{"formula": "Co3Cr", "sg": "I4/mmm, tetragonal", "xc": "SevenNet-0 (machine-learned potential)", "remark": "without LO-TO splitting", "ω_max(Γ) [cm⁻¹]": 224}
{"formula": "β-UNiO4", "xc": "r²SCAN+U", "remark": "without LO-TO splitting", "ω_max(Γ) [cm⁻¹]": 735}
{"formula": "BaLaNO", "sg": "Pca21", "xc": "MACE-MPA-0 (machine-learned potential)", "remark": "doubtful: it relaxed to a cell whose proportions differ from the given one's by over 8%; without LO-TO splitting", "ω_max(Γ) [cm⁻¹]": 471}
{"formula": "nitrogen(IV) oxide", "sg": "Im-3, cubic", "case": "under 2 GPa", "xc": "HSE06+D3", "remark": "without LO-TO splitting", "ω_max(Γ) [cm⁻¹]": 1946, "expt.": "NO2 (Im-3) at ambient pressure: highest zone-centre phonon = 1724 cm⁻¹ (Raman)"}
{"formula": "BeCu2GeSe4", "sg": "I-42m, tetragonal", "xc": "r2SCAN meta-GGA", "remark": "without LO-TO splitting", "ω_max(Γ) [cm⁻¹]": 491}
{"formula": "Fe2Na3S4", "sg": "Pnma, orthorhombic", "xc": "r2SCAN meta-GGA", "remark": "without LO-TO splitting", "ω_max(Γ) [cm⁻¹]": 382}
{"formula": "SrO3", "sg": "Aea2", "case": "at 10 GPa", "xc": "GGA-PBEsol", "remark": "without LO-TO splitting", "ω_max(Γ) [cm⁻¹]": 943}
{"formula": "PdZrGe2", "sg": "P4/nmm, tetragonal", "xc": "GGA-PBEsol", "remark": "without LO-TO splitting", "ω_max(Γ) [cm⁻¹]": 239}
{"formula": "ZrLaSbO6", "sg": "P312, trigonal", "xc": "PBE0", "remark": "without LO-TO splitting", "ω_max(Γ) [cm⁻¹]": 675}
{"formula": "Pd2LaF8", "sg": "C2/m, monoclinic", "xc": "r2SCAN meta-GGA", "remark": "has imaginary modes; without LO-TO splitting", "ω_max(Γ) [cm⁻¹]": 594}
{"formula": "PdMoHf2", "sg": "P4/mmm, tetragonal", "xc": "HSE06 hybrid DFT", "remark": "without LO-TO splitting", "ω_max(Γ) [cm⁻¹]": 210}
{"formula": "AuAgRh2Hf8", "sg": "I4/mmm, tetragonal", "case": "under biaxial strain of -1% in the (110) plane", "xc": "r2SCAN meta-GGA", "remark": "without LO-TO splitting", "ω_max(Γ) [cm⁻¹]": 179}
{"formula": "Hg4CdS2Se3", "sg": "Imm2, orthorhombic", "xc": "r2SCAN meta-GGA", "remark": "without LO-TO splitting", "ω_max(Γ) [cm⁻¹]": 251}
{"formula": "Zn3Ba2S5", "sg": "Cmmm, orthorhombic", "xc": "r2SCAN meta-GGA", "remark": "without LO-TO splitting", "ω_max(Γ) [cm⁻¹]": 346}
{"formula": "AgAsTeO6", "sg": "P-31c, trigonal", "xc": "r2SCAN meta-GGA", "remark": "without LO-TO splitting", "ω_max(Γ) [cm⁻¹]": 720}
{"formula": "AuPtLa2", "sg": "P4/mmm, tetragonal", "xc": "GGA-PBEsol", "remark": "without LO-TO splitting", "ω_max(Γ) [cm⁻¹]": 130}
{"formula": "Cd3AsClI2", "sg": "Pm, monoclinic", "case": "with the lattice vectors of Cd3SbClI2", "xc": "HSE12s", "remark": "without LO-TO splitting", "ω_max(Γ) [cm⁻¹]": 211}
{"formula": "Ta3Ir5", "sg": "Amm2", "case": "at 12 GPa", "xc": "r2SCAN meta-GGA", "remark": "without LO-TO splitting", "ω_max(Γ) [cm⁻¹]": 227}
{"formula": "Y3Al2", "sg": "P42/mnm", "xc": "r2SCAN meta-GGA", "remark": "without LO-TO splitting", "ω_max(Γ) [cm⁻¹]": 299}
{"formula": "Mn4ZnAgSe8", "sg": "F-43m, cubic", "xc": "r2SCAN meta-GGA", "remark": "without LO-TO splitting", "ω_max(Γ) [cm⁻¹]": 258}
{"formula": "Sc2NiAlO6", "sg": "R3", "xc": "SevenNet-l3i5 (machine-learned potential)", "remark": "without LO-TO splitting", "ω_max(Γ) [cm⁻¹]": 603}
{"formula": "Pt2PdCoO6", "sg": "Cmmm, orthorhombic", "xc": "r²SCAN+U", "remark": "without LO-TO splitting", "ω_max(Γ) [cm⁻¹]": 728}
{"formula": "zinc blende ZnO", "xc": "HSE06 hybrid DFT", "remark": "without LO-TO splitting", "ω_max(Γ) [cm⁻¹]": 387, "expt.": "ZnO (P63mc): highest zone-centre phonon = 552 cm⁻¹ (the silent B1 mode, at 10 K, by inelastic neutron scattering, on a single crystal)"}
{"formula": "orthorhombic GeS", "sg": "Pnma", "case": "-1.6% uniaxial strain along [001]", "xc": "r²SCAN+rVV10", "remark": "without LO-TO splitting", "ω_max(Γ) [cm⁻¹]": 335}
{"formula": "Al3Ag2Sr", "sg": "P6/mmm, hexagonal", "case": "with the lattice vectors of SrPd2Al3", "xc": "GGA-PBEsol", "remark": "without LO-TO splitting", "ω_max(Γ) [cm⁻¹]": 380}
{"formula": "GaCu5", "sg": "Cmmm, orthorhombic", "xc": "HSE06 hybrid DFT", "remark": "without LO-TO splitting", "ω_max(Γ) [cm⁻¹]": 221}
{"formula": "SnRhAuS3", "sg": "Cmcm, orthorhombic", "xc": "r2SCAN meta-GGA", "remark": "without LO-TO splitting", "ω_max(Γ) [cm⁻¹]": 389}
{"formula": "Ba2RhOF6", "sg": "Cc", "xc": "r2SCAN meta-GGA", "remark": "without LO-TO splitting", "ω_max(Γ) [cm⁻¹]": 687}
{"formula": "sarcopside-type Co3(PO4)2", "sg": "P21/c", "xc": "r²SCAN+U", "remark": "without LO-TO splitting", "ω_max(Γ) [cm⁻¹]": 1138}
{"formula": "Mn4WV", "sg": "P-3m1, trigonal", "xc": "MACE-MPA-0 (machine-learned potential)", "remark": "without LO-TO splitting", "ω_max(Γ) [cm⁻¹]": 285}
{"formula": "VMnMg6O8", "sg": "P4/mmm, tetragonal", "xc": "r²SCAN+U", "remark": "without LO-TO splitting", "ω_max(Γ) [cm⁻¹]": 631}
{"formula": "SnSi7", "sg": "Amm2", "xc": "r2SCAN meta-GGA", "remark": "without LO-TO splitting", "ω_max(Γ) [cm⁻¹]": 494}